DFT results

* SrMg2BiSb (P3m1), hole carriers: HSE06+SOC Seebeck coefficient at 300 K (doping 1e+18 per cm³) 337 μV/K, Seebeck coefficient at 300 K (doping 1e+19 per cm³) 174 μV/K, Seebeck coefficient at 300 K (doping 1e+20 per cm³) 72 μV/K
* Sc2MoO6 (P42/mnm): r2SCAN meta-GGA highest mode slope 5.0 cm-1/GPa, highest mode Gruneisen parameter 1.16, least Gruneisen parameter of modes from 50 cm-1 -6.7, bulk modulus 194 GPa
* CdAs2O6 (P-31m): DFT (PBEsol) lowest optical phonon at the zone centre (negative if imaginary) 133.4 cm⁻¹, mean lattice thermal conductivity at 300 K 10.49 W/(m K), lattice thermal conductivity across the c axis at 300 K 12.94 W/(m K), lattice thermal conductivity along the c axis at 300 K 5.595 W/(m K), mean lattice thermal conductivity at 300 K with a single isotope of each element 10.64 W/(m K)
* Sc2Mg5Al (Amm2): r2SCAN meta-GGA energy of formation -0.10 eV/atom
* C10H12AgF3N2O2 (P-1): r2SCAN+rVV10 bulk modulus 20 GPa
* alpha-Li3BO3: DFT (PBEsol) volume 8.6 Å³/atom; vs experimental value: volume 8.74 Å³/atom (diffraction)
* La2IrPt3Al4 (P-4m2): r2SCAN meta-GGA superconducting temperature at other mu star (0.10) 3.7 K, superconducting temperature at other mu star (0.16) 1.8 K
* Cs2VTe2Se (C2/m): r2SCAN+rVV10 field gradient Vzz (V) 6.43 ×10²¹ V/m², field gradient's asymmetry (V) 0.58, quadrupole coupling size (V) 8.08 MHz, highest NQR line (V) 1.67 MHz, field gradient Vzz (Se) -2.72 ×10²¹ V/m², field gradient's asymmetry (Se) 0.99
* Al2Ti2GeO9 (C2/c), temperature: 300: Boltzmann equation in the hybrid HSE06 mean lattice thermal conductivity in HSE06 at 300 K 5.5 W/(m K), lattice thermal conductivity in its worst direction at 300 K by the Boltzmann equation in HSE06 4.79 W/(m K), ratio of the best direction's lattice thermal conductivity to the worst's at 300 K by the Boltzmann equation in HSE06 1.31, mean width of the phonons, as a share of their frequency, at 300 K by the Boltzmann equation in HSE06 2.66 %, share of the lattice thermal conductivity that is tunnelling between modes at 300 K by the Boltzmann equation in HSE06 19.96 %
* CeYSbI2 (P3m1): HSE06 hybrid DFT calculated band gap 0.00 eV
* Y2Se3 (Fddd): HSE06+SOC undoped Seebeck coefficient (900 K) -392 μV/K
* YCuGa5 (P4/mmm): r2SCAN meta-GGA (remark: without LO-TO splitting) top optical phonon 224 cm-1
* AgMgF6 (P-1): r2SCAN meta-GGA electrons per atom (filled shells, Ag 4d) 8.6, band centre from the valence band top (filled shells, Ag 4d) -4.79 eV, electrons per atom (filled shells, F 2p) 5.6, band centre from the valence band top (filled shells, F 2p) -2.48 eV
* Sr3Pd3Al2 (Pnma): r2SCAN meta-GGA volume 25.1 Å³/atom
* Sc(NH3)2Br3 (P-1): r2SCAN+rVV10 shifted to the HSE06 gap onset of direct absorption at 1 per μm 4.77 eV, calculated onset above band gap 0.20 eV, onset of direct absorption at 10 per μm 4.91 eV, direct absorption at 589 nm 0.00 per μm, efficiency of an ideal solar cell 0.5 μm thick by direct absorption 0.0 %
* BaMgPt2Si2 (P-3m1): r2SCAN meta-GGA energy of formation -0.87 eV/atom
* alpha-quartz SiO2 (P3221), vacancy–Zr defect pair (V_Si–Zr_Si): HSE06 hybrid DFT (remark: Zr_Si–v_Si can rearrange into a lower defect) binding energy (positive if they attract) (Zr_Si(0) + v_Si(0) → Zr_Si–v_Si(0)) 2.50 eV, binding energy (positive if they attract) (Zr_Si(0) + v_Si(-1) → Zr_Si–v_Si(-1)) 4.27 eV
* FeV2O4 (Fd-3m): PBE+D3 (remark: D3 may have made this false) volume 10.4 Å³/atom; vs experimental value: volume 10.79 Å³/atom (diffraction)
* MgW2Rh9 (P4/mmm): r2SCAN meta-GGA interband ε2 (0.5 eV) 47, interband ε2 (0.75 eV) 51, interband ε2 (1 eV) 61, interband ε2 (1.25 eV) 57, interband ε2 (1.5 eV) 52, interband ε2 (2 eV) 42
* Zn2As2O7 (C2/c): r2SCAN meta-GGA nearest neighbours (As–O) 1.65 Å, nearest neighbours (Zn–O) 1.94 Å
* MgMn2Al (Fm-3m): r2SCAN meta-GGA density 4.28 g/cm³, energy above competing phases 86 meV/atom, cohesive energy 3.03 eV/atom, states at Fermi level 0.51 per eV per atom
* CaMn2O4 (P21/m): HSE06 hybrid DFT calculated least direct gap 3.34 eV
* amorphous GaGeTeS (atomic ratio Ga:Ge:Te:S = 13:24:25.2:37.8): a learned potential density 4.128 g/cm³, number density 35.124 atoms/nm³, mean coordination 2.863
* Au2Al2SSe3 (C2): rVV10+U volume 24.0 Å³/atom